{"formula": "CoCuAg2", "sg": "Fm-3m, cubic", "xc": "PET-OMat-S (machine-learned potential)", "lowest optical phonon at the zone centre (negative if imaginary) [cm⁻¹]": 130.5}
{"formula": "BeH2", "sg": "P42/mnm, tetragonal", "xc": "DFT (LDA)", "elastic constant C33 [GPa]": 265.8, "elastic constant C44 [GPa]": 71.66, "Poisson's ratio (Hill average)": 0.189, "longitudinal speed of sound in a polycrystal [km/s]": 12.80, "transverse speed of sound in a polycrystal [km/s]": 7.930, "elastic Debye temperature [K]": 1482}
{"formula": "BeIBr", "sg": "Cmmm, orthorhombic", "case": "temperature: 300, carriers: holes, doping: 19", "xc": "DFT-r2SCAN", "holes' deformation potential [eV]": 1.8, "electronic permittivity, as AMSET was given it": 3.2}
{"formula": "ScAs", "sg": "Fm-3m", "case": "on the lattice of ScS", "xc": "DFT-PBEsol", "density of states within about 0.2 eV of the Fermi level [states/eV per atom]": 0.138, "shear modulus (Hill average) [GPa]": 75.12, "Young's modulus (Hill average) [GPa]": 195.1, "elastic constant C11 [GPa]": 386.1, "elastic constant C12 [GPa]": 48.94, "elastic constant C44 [GPa]": 40.67}
{"formula": "SrPd3H2", "sg": "R-3m", "xc": "DFT-r2SCAN", "density [g/cm³]": 7.96, "cohesive energy [eV/atom]": 3.55, "states at Fermi level [per eV per atom]": 0.12}
{"formula": "BaGaGeH", "sg": "P3m1, trigonal", "case": "face: (0 0 1)", "xc": "r2SCAN, with faces that a learned potential relaxed and DFT didn't", "formation energy of a 5 nm particle, from slabs that a learned potential relaxed and DFT didn't [eV per atom]": -0.466}
{"formula": "hexagonal Y(OH)3", "xc": "DFT-r2SCAN", "density [g/cm³]": 3.85, "cohesive energy [eV/atom]": 4.91, "measured": "density 3.9 g/cm³"}
{"formula": "Li4CdN2", "sg": "Immm", "xc": "DFT-r2SCAN", "density [g/cm³]": 2.82, "cohesive energy [eV/atom]": 2.73}
{"formula": "Ba2TiSnO6", "sg": "P4/mmm", "case": "at 12 GPa", "xc": "DFT (LDA)", "remark": "doubtful", "hole mass (harmonic mean over directions) [m_e]": 1.082}
{"formula": "LuFe4Al8", "sg": "I4/mmm, tetragonal", "xc": "PBEsol+DMFT at 600 K with a fixed double counting", "magnetic ions' share of the states at the poorer edge of the gap by DMFT, taken as 0 if there is no gap or a wide band sets it [%]": 0.0}
{"formula": "BiXeF7", "sg": "P21/m, monoclinic", "xc": "r2SCAN+D4", "net moment [μB/atom]": 0.0}
{"formula": "KOH·2H2O", "sg": "P4mm, tetragonal", "case": "compare: mixture", "xc": "DFT-PBEsol", "volume in PBEsol [Å³ per atom]": 9.07, "formation energy in PBEsol [eV per atom]": -1.246, "measured": "KOH(H2O)2 (phase not stated): formation enthalpy -251.2 kcal/mol, or -1.21 eV/atom (298.15 K)"}
{"formula": "LiFeSi2O6", "sg": "P21, monoclinic", "xc": "r2SCAN+U", "density [g/cm³]": 1.95, "energy above competing phases [meV/atom]": 127}
{"formula": "BaSb2O6", "sg": "P-31m, trigonal", "xc": "DFT-r2SCAN", "density [g/cm³]": 5.56, "energy above competing phases [meV/atom]": -155, "cohesive energy [eV/atom]": 4.76}
{"formula": "IrRhAl2", "sg": "P4/mmm, tetragonal", "xc": "DFT-PBEsol", "energy of formation [eV/atom]": -1.0}
{"formula": "Ba2Mo3ReP4", "sg": "P42/mcm", "xc": "DFT-PBE", "energy of formation [eV/atom]": -0.6}
{"formula": "TaWRuC", "sg": "P-6m2, hexagonal", "xc": "DFT-r2SCAN", "density [g/cm³]": 14.92, "mean distance to the nearest neighbour [Å]": 2.286, "lattice constant a [Å]": 3.020, "lattice constant c [Å]": 13.47, "mean distance from the Ta site to its 3 nearest neighbours [Å]": 2.156}
{"formula": "CsCl-type OsSi", "xc": "DFT-r2SCAN", "density [g/cm³]": 14.33, "energy above competing phases [meV/atom]": 27, "cohesive energy [eV/atom]": 6.74, "states at Fermi level [per eV per atom]": 0.13, "measured": "density 13.98 g/cm³ (CsCl type)"}
{"formula": "SnO", "sg": "Iba2, orthorhombic", "xc": "optB86b-vdW", "volume [Å³/atom]": 20, "measured": "SnO (P4/nmm): volume 17.46 Å³/atom (diffraction)"}
{"formula": "ZnTe", "sg": "F-43m", "case": "-2.4% biaxial strain in the (001) plane", "xc": "DFT-PBEsol", "volume [Å³/atom]": 27, "measured": "unstrained ZnTe (F-43m): volume 28.08 Å³/atom (diffraction)"}
{"formula": "cubic SrMoO3", "sg": "Pm-3m", "xc": "DFT-r2SCAN", "spin polarisation of the current, negative for the minority spin [%]": 0.0, "lowest plasma frequency of any direction [eV]": 3.32, "highest plasma frequency of any direction [eV]": 3.32, "resistivity times mean free path [10⁻¹⁶ Ω m²]": 20.7, "resistivity times mean free path, along the best axis [10⁻¹⁶ Ω m²]": 20.7, "resistivity times mean free path, along the worst axis [10⁻¹⁶ Ω m²]": 20.7}
{"formula": "CaMg2F6", "sg": "I4/mmm", "xc": "DFT-r2SCAN", "energy of formation [eV/atom]": -3.8}
{"formula": "BaMg4", "sg": "I4/mmm, tetragonal", "xc": "DFT-r2SCAN", "highest vibration at Γ, without the longitudinal shift [cm⁻¹]": 219, "lowest optical vibration [cm⁻¹]": 83, "frequency of Ba in step with its own copies [cm⁻¹]": 64}
{"formula": "HgIn2S4", "sg": "Fd-3m", "xc": "a calculation of effective masses (r2SCAN on HSE06's structure, without spin-orbit coupling)", "mean hole mass [mₑ]": 1.15, "density-of-states mass of the electrons [mₑ]": 0.10, "electron mass in the lightest direction [mₑ]": 0.10, "electron mass in the heaviest direction [mₑ]": 0.10, "electrons' distance to the next band at their edge [eV]": 0.76, "density-of-states mass of the holes [mₑ]": 7.15}